Q: What does r2SCAN+rVV10 give for tetragonal CoSe?
A: The average volume per atom is 18 A^3/atom.
Experimentally, CoSe (P63/mmc) has a volume of 15.12 Å³/atom (diffraction).